Cs3PtH5 (P4/mbm, tetragonal) was studied in HSE06 hybrid DFT, where its theoretical electronic band gap equals 3.05 eV.

Within CAM-B3LYP, Rb3Nb2AsSe11 (Cc, monoclinic) (using the r2SCAN-rVV10 relaxed structure) is found to have a theoretical electronic band gap of 4.58 eV.

Ba7Sb4O (C2/m, monoclinic) was studied in HSE06 hybrid DFT, where its theoretical electronic band gap equals 1.54 eV.

Within HSE06 hybrid DFT, Np(HF2)F4 (C2/m, monoclinic) is found to have a theoretical electronic band gap of 3.70 eV.

Ir6Zn5Ge (Cmmm, orthorhombic) was studied in HSE06 hybrid DFT, where its theoretical electronic band gap equals 0.00 eV.

Within r2SCAN meta-GGA, Dy2Fe5B4 (Fmmm, orthorhombic) (remark: 4f levels left out) is found to have a theoretical electronic band gap of 0.00 eV.

Within MS-PBEl, Nb2MoO8 (Cmm2, orthorhombic) (pressure: 7.5 GPa) is found to have a theoretical electronic band gap of 1.53 eV.

Rb2GeBr3Cl2I (P1, triclinic) was studied in HSE06 hybrid DFT, where its theoretical electronic band gap equals 1.10 eV.

Within RS-DDH, AgNCO (Cmcm, orthorhombic) ((010) plane strained biaxially by +0.8%) is found to have a theoretical electronic band gap of 4.03 eV. Experiment gives unstrained AgNCO (Cmcm) an optical gap of 4.0 eV (optical).

stannite silver zinc tin sulfide was studied in M11, where its theoretical electronic band gap equals 5.95 eV.

C19H19NO (Cc, monoclinic) was studied in HSE06 hybrid DFT, where its theoretical electronic band gap equals 4.43 eV.

Within r2SCAN meta-GGA, Ca2Zr3O8 (C2/m, monoclinic) is found to have a theoretical electronic band gap of 4.33 eV.

Within HSE06 hybrid DFT, ScGa2AlN4 (Amm2, orthorhombic) (uniaxially strained by +1.5% along [100]) is found to have a theoretical electronic band gap of 3.59 eV.

Within vdW-DF-cx, NiSb4Te7 (P-3m1, trigonal) is found to have a theoretical electronic band gap of 0.00 eV.

Bi4Ti3O12 (Aea2) was studied in r2SCAN meta-GGA, where its theoretical electronic band gap equals 2.96 eV. Experiment gives Bi4Ti3O12 (Aea2) a band gap of 3.33 eV (orthorhombic layered perovskite (Aurivillius), powder, UV-vis diffuse reflectance spectroscopy).

Within HSE06 hybrid DFT, Zr3Pt2 (P-3m1, trigonal) is found to have a theoretical electronic band gap of 0.00 eV.